DFT results

compound	space group	method	heat capacity at constant volume (50 K) [J/(mol K)]	heat capacity at constant volume (100 K) [J/(mol K)]	heat capacity at constant volume (200 K) [J/(mol K)]	heat capacity at constant volume (298 K) [J/(mol K)]	heat capacity at constant volume (600 K) [J/(mol K)]	heat capacity at constant volume (1000 K) [J/(mol K)]	experimental value
Ca5V3O12F	P-1	r²SCAN	67	187	330	399	481	506	-
BaSrAuN	Cmcm, orthorhombic	r2SCAN+rVV10	46.4	71.2	88.8	94.4	98.4	99.2	-
ScRhSi2	Pnma, orthorhombic	r²SCAN	11.6	41.6	75.6	87.6	96.4	98.4	-
orthorhombic magnesium silicon nitride (MgSiN2)	-	r²SCAN	2.4	13.6	40.4	60.0	85.6	94.4	heat capacity 61.72 J/(mol K) (polycrystal, 300 K, adiabatic calorimetry)
zinc-blende InAs	F-43m	r2SCAN+rVV10	18.4	34.0	44.6	47.4	49.2	49.6	heat capacity 47.78 J/(mol K) (cubic)
Rb2NaVOF5	I4mm, tetragonal	r2SCAN+U	58	125	190	216	239	245	-
Y2ZrO5	Pnma, orthorhombic	r²SCAN	16.0	57.6	124.0	156.8	187.2	194.4	-
cubic double perovskite Ba2YIrO6	-	r²SCAN	49	108	176	207	237	245	-
Pr2Zn6Ge3	P-62m	r²SCAN	103	198	251	263	272	273	-
La2GaAlO6	C2/m, monoclinic	r²SCAN	29	80	155	194	233	243	-
Sr3CaS4	P4/mmm, tetragonal	r2SCAN+rVV10	50.4	124.0	174.4	187.2	196.8	198.4	-
AlCl4	C2/m, monoclinic	r2SCAN+rVV10	36.0	67.0	99.5	111.5	121.0	123.5	-
PdBe5	F-43m, cubic	r²SCAN	6.6	27.0	73.2	102.0	134.4	144.0	-
monoclinic yttrium(III) oxide (Y2O3)	C2/m, monoclinic	r²SCAN	14.5	42.0	82.5	101.0	118.0	122.0	Y2O3 (Ia-3): heat capacity 102 J/(mol K) (298.15 K, evaluated compilation)
SrAgAs	P63/mmc	r²SCAN	36.6	59.7	70.5	72.6	74.4	74.7	-
CrTeS	P3m1, trigonal	r2SCAN+rVV10	23.1	44.7	63.3	69.0	73.2	74.4	-
L21 Co2TiAl	-	r²SCAN	8.0	39.2	75.6	87.6	96.4	98.4	-
Rb2BaPt2(CN)8	P4/mmm, tetragonal	r²SCAN	145	231	336	391	447	481	-
Sr2CaRhO6	P21/c, monoclinic	r²SCAN	39	95	168	203	235	244	-
rhombohedral lanthanum oxyfluoride (LaOF)	-	r²SCAN	11.1	32.4	56.4	65.1	72.0	73.8	-
Ba2ErCu3O6	P4/mmm, tetragonal	r²SCAN	65	140	220	254	286	294	-
CdZn3O4	P3m1, trigonal	r²SCAN	38.4	78.4	134.4	163.2	188.8	195.2	-
rutile molybdenum dioxide (MoO2)	P42/mnm, tetragonal	r2SCAN+U	4.2	17.7	43.2	56.7	69.6	72.9	MoO2 (P21/c): heat capacity 55.98 J/(mol K) (298 K)
CuMgO2	I41/amd, tetragonal	r²SCAN	6.8	26.4	60.4	77.6	93.2	97.2	-